Calculated properties

r2SCAN meta-GGA gives Ta2CrRh [P4/mmm, no. 123] an energy above the hull (EAH) of 66 meV per atom, a crystal binding energy relative to isolated atoms of 6.46 eV atom⁻¹, a N(EF) of 0.73 per eV per atom, a γ_bare of 6.88 mJ/(mol K²), a density of 14.11 g/cm³ and a formation energy with SOC of -0.256 eV atom⁻¹.

harmonic phonons in HSE06 (with PBEsol+U's Born charges) predicts that SrCu3O4 [Pm-3n] (element: Sr) has a high-to-low edge ratio of the lowest-lying vibrational band gap with the HSE06 hybrid functional (1 for a gapless spectrum) of 1, a harmonic ZPVE at the HSE06 level of 56.9 meV per atom, a vibrational entropy at 298 K (HSE06) of 166.4 J/(mol K), a heat capacity at 298 K in the harmonic approximation (HSE06) of 163.2 J/(mol K), a Sr phonon band center from HSE06 of 191 1/cm and a HSE06-calculated mean force constant of the strontium sublattice of 215 N/m.

r2SCAN meta-GGA gives LaPd4In8 [I4/mmm] an energy above the hull (EAH) of 64 meV per atom, a crystal binding energy relative to isolated atoms of 3.58 eV atom⁻¹, a N(EF) of 0.32 per eV per atom, a γ_bare of 9.9 mJ/(mol K²) and a density of 9.15 g/cm³.

DFT (PBEsol) gives MgTiIrGa [F-43m, no. 216] a lowest optical phonon frequency at Γ (imaginary shown as negative) of 156.5 1/cm, an αV/3 (300 K) of 10.29 ×10⁻⁶ K⁻¹, a Grüneisen γ(300 K) of 1.956, a CP(T = 300 K) of 92.36 J/(mol K), a S at 298.15 K of 117.00 J/(mol K) and an extraordinary minus ordinary refractive index of 0.000.

r2SCAN meta-GGA predicts that Sr6Ca3Ir [Cmcm, no. 63] has an energy above the hull (EAH) of 49 meV per atom, a crystal binding energy relative to isolated atoms of 2.50 eV atom⁻¹, a N(EF) of 0.84 per eV per atom, a γ_bare of 19.7 mJ/(mol K²), a density of 2.98 g/cm³ and a formation energy with SOC of -0.069 eV atom⁻¹.

r²SCAN+rVV10 predicts that RbCuThS3 [Cmcm, no. 63] has a S_vib(50 K) of 31.2 J/(mol K), a S_vib(100 K) of 81.6 J/(mol K), a S_vib(200 K) of 161.4 J/(mol K), a S_vib(298 K) of 215.4 J/(mol K), a S_vib(600 K) of 316.2 J/(mol K) and a S_vib(1000 K) of 391.8 J/(mol K).

r2SCAN meta-GGA predicts that Nb2Fe5AlB2 [P4/mbm, no. 127] has an energy above the hull (EAH) of 181 meV per atom, a crystal binding energy relative to isolated atoms of 5.46 eV atom⁻¹, a N(EF) of 0.29 per eV per atom, a γ_bare of 6.9 mJ/(mol K²) and a density of 7.87 g/cm³.

r2SCAN meta-GGA gives MgNiSn [P4/nmm, no. 129] an energy above the hull (EAH) of 49 meV per atom, a crystal binding energy relative to isolated atoms of 3.43 eV atom⁻¹, a N(EF) of 0.57 per eV per atom, a γ_bare of 3.99 mJ/(mol K²), a density of 6.05 g/cm³ and a formation energy with SOC of -0.225 eV atom⁻¹.

r2SCAN meta-GGA predicts that Y3Ru2Ge3 [Cmcm] has an energy above the hull (EAH) of 5 meV per atom, a crystal binding energy relative to isolated atoms of 5.42 eV atom⁻¹, a N(EF) of 0.38 per eV per atom, a γ_bare of 7.20 mJ/(mol K²) and a density of 7.10 g/cm³.

In experiments on CoB (Pnma), the band gap is 0 eV (a metal, no gap) and the Sommerfeld coefficient is 0.66 mJ/(mol K²). r²SCAN+DMFT at 600 K with a fixed double counting, paramagnetic predicts that CoB [Cmcm, no. 63] (double counting: fixed, bands: r2scan, kelvin: 600) has a PM-state E_gap (DMFT) of 0.0 eV, a ratio of the DMFT effective mass to the band mass of 1.30, a γ_DMFT per f.u. of 1.7 mJ/(mol K²), a maximum single-axis long-lived local moment of the paramagnetic phase from DMFT of 0.10 μB and a max. local √⟨m_z²⟩ (DMFT) of 1.39 μB.

When CuI (F-43m) at ambient pressure is measured, the linear thermal expansion coefficient is 19.2 10⁻⁶/K and the heat capacity is 54.06 J/(mol K) (powder, 298.15 K, low-temperature data of King et al.). When CuI (marshite, F-43m) at ambient pressure is measured, the standard entropy is 96.6 J/(mol K) (298 K). DFT (PBEsol) predicts that γ-CuI [F-43m] (at 1 GPa) has an αV/3 (300 K) of 11.14 ×10⁻⁶ K⁻¹, a Grüneisen γ(300 K) of 1.174, a CP(T = 300 K) of 49.00 J/(mol K) and a S at 298.15 K of 87.66 J/(mol K).

r²SCAN+U predicts that NiGa2GeO6 [C2/c] has a S_vib(50 K) of 6 J/(mol K), a S_vib(100 K) of 32 J/(mol K), a S_vib(200 K) of 100 J/(mol K), a S_vib(298 K) of 164 J/(mol K), a S_vib(600 K) of 309 J/(mol K) and a S_vib(1000 K) of 429 J/(mol K).

r²SCAN+rVV10 gives RbAuBr2Cl2 [C2/c, no. 15] a heat capacity at constant volume (50 K) of 75.6 J/(mol K), a heat capacity at constant volume (100 K) of 112.2 J/(mol K), a heat capacity at constant volume (200 K) of 136.2 J/(mol K), a heat capacity at constant volume (298 K) of 142.8 J/(mol K), a heat capacity at constant volume (600 K) of 148.2 J/(mol K) and a heat capacity at constant volume (1000 K) of 148.8 J/(mol K).

r²SCAN+rVV10 gives NH4(HF)4F [I4_1/a, no. 88] a heat capacity at constant volume (50 K) of 50 J/(mol K), a heat capacity at constant volume (100 K) of 97 J/(mol K), a heat capacity at constant volume (200 K) of 146 J/(mol K), a heat capacity at constant volume (298 K) of 176 J/(mol K), a heat capacity at constant volume (600 K) of 231 J/(mol K) and a heat capacity at constant volume (1000 K) of 272 J/(mol K).

PBEsol+DMFT predicts that a 2D sheet of Ni2Al2Se5 [P-3m1, no. 164] (1 layer) (remark: not the ground state) has a linear specific heat coefficient γ of 14.166 mJ/(mol K²).

r2SCAN meta-GGA predicts that ScPd2AgAl2 [P-3m1, no. 164] has an energy above the hull (EAH) of 83 meV per atom, a crystal binding energy relative to isolated atoms of 4.39 eV atom⁻¹, a N(EF) of 0.41 per eV per atom, a γ_bare of 5.88 mJ/(mol K²) and a density of 7.10 g/cm³.